DFT results

pyrochlore europium stannate; DFT-r2SCAN; mean atoms-in-molecules (AIM) charge on Eu 2.10 e; mean atoms-in-molecules (AIM) charge on Sn 2.58 e; mean atoms-in-molecules (AIM) charge on O -1.34 e
YSc3O6 (P21/m), Sc vacancy, site 2e at 0.45 0.25 0.33; r2SCAN with HSE06 band edges (remark: further charges may be stable); (−1/+1) thermodynamic transition level above the valence band edge 0.77 eV; (−1/+1) thermodynamic transition level below the conduction band edge 3.50 eV; (−3/−2) thermodynamic transition level above the valence band edge 1.34 eV; (−3/−2) thermodynamic transition level below the conduction band edge 2.93 eV
BN on Bi2Te2Se; r2SCAN+rVV10 with HSE06 band edges (remark: this method failed a lab check: barrier for holes); valence-band edge of Bi2Te2Se above that of BN 1.14 eV
tetragonal Rh5Zn4Ga (P4/mmm, No. 123); DFT-r2SCAN; ρ (I ∥ a) at room temperature 4.3 micro-ohm cm; ρc(300 K) 6.3 micro-ohm cm
monoclinic C10H10CoN4O4 (P21/c, No. 14); DFT-HSE06; theoretical bandgap energy 4.5 eV
Na2AcIrH8 (P-3m1); DFT-r2SCAN; ab-plane hole mass 0.41 m_0
monoclinic Tl3Ca2USe6 (C2/m, No. 12), calculated at 300 K; r2SCAN+rVV10; a-axis lattice thermal conductivity of a single 100 nm grain 0.72 W/m-K; lattice thermal conductivity along the b axis within a single 100 nm grain 0.70 W/m-K; κL ∥ c (within one 100 nm grain) 0.57 W/m-K
2H-tungsten disulfide (P63/mmc, No. 194), +1% axial strain in the [11-20] direction; LC-ωPBE; theoretical Eg^dir 5.987 eV [experiment: WS2 (P63/mmc): smallest direct gap 1.97 eV (roughly, as the A exciton's energy, at an unstated temperature, by spectroscopic ellipsometry, on exfoliated multilayer flakes)]
monoclinic Ba5B4O10F2 (C2/c, No. 15); DFT-r2SCAN; incompressibility K 67.4 GPa
orthorhombic bromine monochloride (BrCl) (Cmcm, No. 63), electron carriers; HSE06 + spin-orbit coupling; highest power factor normalised by the relaxation time at room temperature 24 ×10¹⁰ W/(m K² s); highest power factor normalised by the relaxation time at 600 K 47 ×10¹⁰ W/(m K² s); highest power factor normalised by the relaxation time at 900 K 57 ×10¹⁰ W/(m K² s)
orthorhombic NiP3O9 (Pbcm, No. 57); r2SCAN+U (remark: elastically unstable); elastic stiffness constant C11 77.0 GPa; elastic stiffness constant C12 25.3 GPa; elastic stiffness constant C13 18.3 GPa; elastic stiffness constant C22 98.2 GPa; elastic stiffness constant C23 33.3 GPa; elastic stiffness constant C33 156 GPa
cubic Fe2AlSi (Pm-3m, No. 221); DFT-r2SCAN; total magnetic moment per atom 0.1 Bohr magnetons per atom
rhombohedral ZnIn2GeO6 (R3, No. 146); r2SCAN shifted to the HSE06 gap; n⊥c (λ = 589 nm) 2.04; real part of the refractive index for E ∥ c at 589 nm 1.99
cubic ZrNiPtZn (F-43m, No. 216); DFT-r2SCAN; real part of the dielectric constant at a wavelength of 633 nm 1.6; dielectric loss factor ε″ at 633 nm wavelength 10
Ti2Si3 (Pmmn), (112) surface; DFT-r2SCAN; electron work function 4.5 eV
BiSb7Te12 (C2/m), Zn on Bi's site; the study of a defect (r2SCAN+rVV10, against HSE06's band edges); defect formation energy (DFE) with EF at the center of the band gap, under defect-favoring growth conditions 0.14 eV